Simulation summary

[r2SCAN] AlFe2La in R3m: site-projected magnetic moment of La = -0.23 Bohr magnetons, site-projected magnetic moment of Al = -0.08 Bohr magnetons
[r2SCAN] PtPd2 in P-3m1: site-projected magnetic moment of Pd = 0.43 Bohr magnetons, site-projected magnetic moment of Pt = 0.38 Bohr magnetons
[r2SCAN] EuCuAs in P63/mmc: site-projected magnetic moment of Eu = 6.82 Bohr magnetons, site-projected magnetic moment of As = -0.06 Bohr magnetons; vs measured: ordered moment 6.95 μB (hexagonal BeZrSi-type, for Eu, 1.5 K, powder neutron diffraction)
[r2SCAN+U] MnCr3(PO4)6 in P1: site-projected magnetic moment of Mn = 2.61 Bohr magnetons
[r2SCAN] PdMgCe in P-62m: site-projected magnetic moment of Ce = 1.04 Bohr magnetons
[r2SCAN] AgSc2 in I4/mmm: site-projected magnetic moment of Sc = 0.48 Bohr magnetons, site-projected magnetic moment of Ag = 0.04 Bohr magnetons
[r2SCAN] Mg6RuGa2 in P-62m: site-projected magnetic moment of Ru = 0.88 Bohr magnetons
[r2SCAN] Ga3Pt12Mo in P4/mmm: site-projected magnetic moment of Mo = 0.65 Bohr magnetons